Simulation summary

formula; symmetry; theory; result; experiment
(NH4)2Fe(SO4)2·6H2O; No. 14; DFT-HSE06; calculated min. direct gap 4.23 eV; -
NaFe(SeO3)2; No. 62; r²SCAN+U; calculated min. direct gap 2.50 eV; -
LaBiO4; No. 15; DFT-HSE06; "calculated min. direct gap 2.47 eV; calculated energy gap including spin-orbit interaction 2.49 eV"; -
AcGaNpO6; No. 149; DFT-HSE06; calculated min. direct gap 3.67 eV; -
YCuW2O8; No. 13; DFT-HSE06; "calculated min. direct gap 2.33 eV; calculated energy gap including spin-orbit interaction 2.10 eV; calculated minimum direct band gap with spin-orbit coupling 2.28 eV"; -
BeGa2O4; No. 148; DFT-HSE06; calculated min. direct gap 5.00 eV; -
K2MoO3(C2O4)·H2O; No. 14; DFT-HSE06; "calculated min. direct gap 4.49 eV; calculated energy gap including spin-orbit interaction 4.43 eV"; -
RTA (RbTiO(AsO4)); -; PBE0; calculated min. direct gap 5.79 eV; -
PdRhF6; P21/c; DFT-r2SCAN; calculated min. direct gap 0.42 eV; -
CeBiFe2O6; Pc; DFT-HSE06; calculated min. direct gap 2.30 eV; -
CdF2; No. 136; r²SCAN0; "calculated min. direct gap 6.18 eV; density 5.53 g/cm^3; energy above the lowest-energy combination of other phases 43 meV per atom"; CdF2 (Fm-3m): smallest direct gap 8.7 eV, density 6.33 g/cm³ (298 K)
Sc7CBr12; R3; DFT-HSE06; calculated min. direct gap 0.60 eV; -
K3Y(AsO4)2; P-3m1; DFT-r2SCAN; calculated min. direct gap 4.85 eV; -
RbReO4; No. 216; PBE0; "calculated min. direct gap 6.86 eV; density 3.77 g/cm^3"; RbReO4 (H0_4, I41/a): density 4.99 g/cm³
Cs2MgTe2; Ibam; DFT-HSE06; calculated min. direct gap 3.38 eV; -
RbTlHgBr4; P21/m; DFT-HSE06; "calculated min. direct gap 3.65 eV; calculated energy gap including spin-orbit interaction 3.48 eV; calculated minimum direct band gap with spin-orbit coupling 3.50 eV"; -